Simulation summary

CaRh3SnGe [P-6m2] by HSE06 (remark: without LO-TO splitting) -> maximum zone-center phonon frequency (no LO-TO splitting) 271 cm⁻¹
BaPr2CuO5 [P4/mbm, no. 127] by r²SCAN (remark: without LO-TO splitting) -> maximum zone-center phonon frequency (no LO-TO splitting) 643 cm⁻¹
Al2CS [P-4m2] by r²SCAN (remark: without LO-TO splitting) -> maximum zone-center phonon frequency (no LO-TO splitting) 715 cm⁻¹
Ti3Ni2Al [P4/mmm, no. 123] by PBEsol (remark: without LO-TO splitting) -> maximum zone-center phonon frequency (no LO-TO splitting) 312 cm⁻¹
PbCdSn2Sb4 [I-4, no. 82] by r²SCAN (remark: without LO-TO splitting) -> maximum zone-center phonon frequency (no LO-TO splitting) 168 cm⁻¹
SrRuCuZn [R3m, no. 160] by HSE06 (remark: without LO-TO splitting) -> maximum zone-center phonon frequency (no LO-TO splitting) 236 cm⁻¹
Zn6S2TeSe3 [P1, no. 1] by PBEsol (remark: without LO-TO splitting) -> maximum zone-center phonon frequency (no LO-TO splitting) 311 cm⁻¹
Ba2Ni2ClF7 [P21/m, no. 11] by r2SCAN+U (remark: without LO-TO splitting) -> maximum zone-center phonon frequency (no LO-TO splitting) 513 cm⁻¹
Mg3Cd3Se5Te [P3m1, no. 156], [0001] axis strained by -2.4%, remaining dimensions unchanged by MACE-MPA-0 (machine-learned potential) (remark: without LO-TO splitting) -> maximum zone-center phonon frequency (no LO-TO splitting) 291 cm⁻¹
NaLiAu2Pb2Te4 [P2, no. 3], ε_[100] = -3%, uniaxial by PBEsol (remark: without LO-TO splitting) -> maximum zone-center phonon frequency (no LO-TO splitting) 266 cm⁻¹
SrPtPb3 [I4mm, no. 107], pressurized to 5 GPa by HSE06 (remark: without LO-TO splitting) -> maximum zone-center phonon frequency (no LO-TO splitting) 169 cm⁻¹
wurtzite ZnSe by r²SCAN (remark: without LO-TO splitting) -> maximum zone-center phonon frequency (no LO-TO splitting) 214 cm⁻¹; vs expt.: ZnSe (zinc blende, F-43m): highest zone-centre phonon 205 cm⁻¹ (powder, 300 K, Raman scattering)
Na2NiCrF7 [Imma] by r2SCAN+U (remark: without LO-TO splitting) -> maximum zone-center phonon frequency (no LO-TO splitting) 600 cm⁻¹
Cu6Al2B [Fm-3m] by PET-MAD-S 1.6 (machine-learned potential) (remark: without LO-TO splitting) -> maximum zone-center phonon frequency (no LO-TO splitting) 659 cm⁻¹
Hf2TiS6 [P-3m1] by LDA (remark: without LO-TO splitting) -> maximum zone-center phonon frequency (no LO-TO splitting) 350 cm⁻¹
Ba3Hf2MoO9 [C2/m, no. 12] by r2SCAN+U (remark: without LO-TO splitting) -> maximum zone-center phonon frequency (no LO-TO splitting) 798 cm⁻¹